r2SCAN meta-GGA run on Ba2Al2Si3 [C2/m] finished: plasma energy ħω_p = 1.77 eV, Fermi velocity v_F (rms) = 2.83 ×10⁵ m/s, product of resistivity and mean free path = 48.6 ×10⁻¹⁶ Ω m², minimum plasma frequency = 1.06 eV, maximum plasma frequency = 2.07 eV, product of resistivity and electron mean free path along the most favourable axis = 37.0 ×10⁻¹⁶ Ω m²
MACE-MPA-0 (a learned potential that was trained on PBE), at its own relaxed structure and not DFT's run on D023 ZrAl3 [I4/mmm] finished: average volume per atom = 17.2 Å³/atom [experimental value: volume = 17.28 Å³/atom (diffraction)]
r2SCAN+rVV10 run on Cu(IO3)2·2H2O [P2_1/c], T = 300 K finished: median phonon MFP for thermal transport = 15 nm, median group speed of heat-conducting phonon modes = 2.2 km/s, median τ of heat-carrying phonons = 7.0 ps
r2SCAN meta-GGA run on Ni3Zn3Ga [R-3m] finished: elastic stiffness constant C11 = 254 GPa, elastic stiffness constant C12 = 110 GPa, elastic stiffness constant C13 = 77.8 GPa, elastic stiffness constant C33 = 267 GPa, elastic stiffness constant C44 = 43.8 GPa, elastic stiffness constant C14 = 37.1 GPa
r2SCAN+rVV10 run on ZnBeTe2 [Pna2_1] finished: hole effective mass along the a axis = 0.55 m₀, hole effective mass along b = 0.57 m₀, hole effective mass along the c axis = 0.97 m₀
r2SCAN+U run on spinel magnesium manganese(III) oxide [I4_1/amd] finished: in-plane (ab) electron effective mass = 0.91 m₀, electron effective mass m_e* along the c direction = 5.1 m₀
r2SCAN+U run on Mn2TiO4 [P4322] finished: energy to create one oxygen vacancy on a crystal facet = 5.23 eV
HSE06 + SOC run on LuRh3C [Pm-3m], hole-type charge carriers finished: thermopower at 600 K for a doping level of 1e+18 cm⁻³ = -7 μV K⁻¹, thermopower at 600 K for a doping level of 1e+19 cm⁻³ = -7 μV K⁻¹, thermopower at 600 K for a doping level of 1e+20 cm⁻³ = 1 μV K⁻¹, thermopower at 600 K for a doping level of 1e+21 cm⁻³ = 65 μV K⁻¹
GGA-PBEsol run on Cu2Zn3Ga3 [R32], in the unit cell of Ag2Zn3Ga3 finished: ⟨d_NN⟩ = 2.577 Å, average distance from the Cu site to its 12 nearest neighbors = 2.806 Å
rev-vdW-DF2+SOC run on TaMo2 [Fd-3m], in the unit cell of TaCr2 finished: D(E) averaged from about 0.2 eV below to about 0.2 eV above E_F = 1.124 states/eV per atom
HSE06 hybrid DFT run on SnCd3STe3 [Pm] finished: average volume per atom = 28.2 Å³/atom
HSE06 hybrid DFT run on CuPO3 [R-3] finished: theoretical E_gap = 3.59 eV
DD-RSH-CAM run on IGZO [R3m], Co_Zn center (remark: further charges may be stable) finished: (+/0) donor level above the valence band = 2.44 eV, (+/0) donor level below the conduction band = 2.03 eV
r2SCAN meta-GGA run on PdPt14Sn [Amm2] finished: average Bader volume of Pd = 14.1 Å^3, average Bader volume of Pt = 15.8 Å^3, average Bader volume of Sn = 13.1 Å^3
GGA-PBEsol run on MnCo2Al2Ga2 [P4/mmm], 2 + 2 superlattice finished: E_f = -0.35 eV/atom
r2SCAN with HSE06 band edges run on Ba4SrO5 [I4/m], N_O center, 2b position, fractional coordinates 0, 0, 0.5, optimal growth conditions for forming the defect finished: formation energy with the Fermi level at midgap = 1.14 eV